Computed values

Crystal, Space group, System, experimental value, Method, Remark, Result
Pd5HfAs, P4/mmm, -, -, r2SCAN meta-GGA, -, interband part of Im ε(ω) at a photon energy of 3 eV 15; interband part of Im ε(ω) at a photon energy of 5 eV 8.8
LuAlO3, I4/mcm, -, "LuAlO3 (Pnma): refractive index 1.94 (298 K, Ce-activated), refractive index 1.94 (single crystal, at 365 nm, Ce-activated)", r2SCAN shifted to the HSE06 gap, -, no(589 nm) 1.95; refractive index along the c axis at 589 nm 2.03
vanadium digermanide (VGe2), P6222, (0001) facet, -, DFT (PBEsol), -, work function φ 4.4 eV
AlBN2, P3m1, +1.5% (0001) biaxial strain, -, r2SCAN meta-GGA, -, strain-induced change in total energy 6.324 meV atom⁻¹; average in-plane stress (tensile positive) 8.186 GPa
Sr5Si2N6, C2/c, -, -, r2SCAN meta-GGA, -, elastic constant C11 165 GPa; elastic constant C12 67.2 GPa; elastic constant C13 50.5 GPa; elastic constant C22 103 GPa; elastic constant C23 75.1 GPa; elastic constant C33 171 GPa
VZnBiCaO6, P21/m, -, -, r2SCAN meta-GGA, -, formation enthalpy -2.3 eV per atom
PtV2Ta6, Immm, -, -, DFT (PBEsol), without LO-TO splitting, ω_max(Γ) 235 cm⁻¹
AlNiPdTi, F-43m, -, -, DFT (PBEsol), -, density of electronic states g(E) within roughly 0.2 eV on either side of the Fermi level 0.854 states/eV per atom; mean carrier speed at the Fermi energy 3.081 10⁵ m/s; Voigt–Reuss–Hill shear modulus 45.67 GPa; isotropic Young's modulus in the Voigt–Reuss–Hill (VRH) scheme 126.1 GPa; C11 203.4 GPa; C12 163.0 GPa
silver gallium selenide (AgGaSe2), P42/m, -, AgGaSe2 (I-42d): band gap 1.7 eV (optical absorption edge), M06-SX, -, computed smallest direct gap 3.860 eV; median of the energy distribution of optical transitions 7.268 eV
TaTlCsCl6, P3m1, +3% (0001) biaxial strain, -, r2SCAN-L, -, density of electronic states g(E) within roughly 0.2 eV on either side of the Fermi level 1.208 states/eV per atom; strain-induced change in total energy 4.685 meV atom⁻¹; average in-plane stress (tensile positive) 1.077 GPa
dihafnium silicide (Hf2Si), I4/mcm, -, -, r2SCAN meta-GGA, -, one-dimensional rms displacement of Hf atoms at 0 K 0.028 Å; one-dimensional rms displacement of Si atoms at 0 K 0.045 Å
AlPtNd, Pnma, -, -, r2SCAN meta-GGA, -, "electron-phonon coupling parameter λep 0.58; proportion of the total e-ph coupling strength λ carried by the three lowest-lying branches 28 %; superconducting transition temperature neglecting 4f magnetic moments 1.5 K; anisotropic superconducting Tc neglecting 4f magnetic moments 1.5 K; Tc (McMillan, no 4f moments) 1.7 K; superconducting Tc^AD with 4f magnetism ignored 1.7 K"
Zr2S, Pnnm, -, -, r2SCAN meta-GGA, -, mass per unit volume 6.36 g/cm3; energy relative to the most stable decomposition products -4 meV atom⁻¹; atomization energy per atom 6.03 eV per atom; Fermi-level density of states 0.55 per eV per atom
TaSe5, Cmcm, -, -, r2SCAN+rVV10, -, ρλ figure of merit along the worst transport axis 523 ×10⁻¹⁶ Ω m²
Al3AuLa4, P4/mmm, -, -, r2SCAN meta-GGA, -, dNN(La–Au) 3.27 Å; dNN(La–Al) 3.29 Å
InAgGeSe4, I-4, -, -, r2SCAN+rVV10 and r2SCAN, -, max. longitudinal piezo coefficient e 0.23 C/m²; maximum d33 over all directions 6.7 pC/N; maximum shear piezoelectric coefficient d 19.8 pC/N; unsigned hydrostatic piezo coefficient dh 0.0 pC/N; largest longitudinal open-circuit electric field per unit uniaxial stress 73.4 mV m/N; (k_t²)_max 1.0 %